{"compound": "IrO2", "space_group": "P42/mnm", "system": "-0.75% biaxial strain in the (100) plane", "method": "optB88-vdW", "volume [Å³ per atom]": 10.8, "expt.": "unstrained IrO2 (P42/mnm): volume = 10.68 Å³/atom (diffraction)"}
{"compound": "monoclinic Au₅S₂Se", "space_group": "C2/m, #12", "method": "r2SCAN+D4", "volume [Å³ per atom]": 23.8}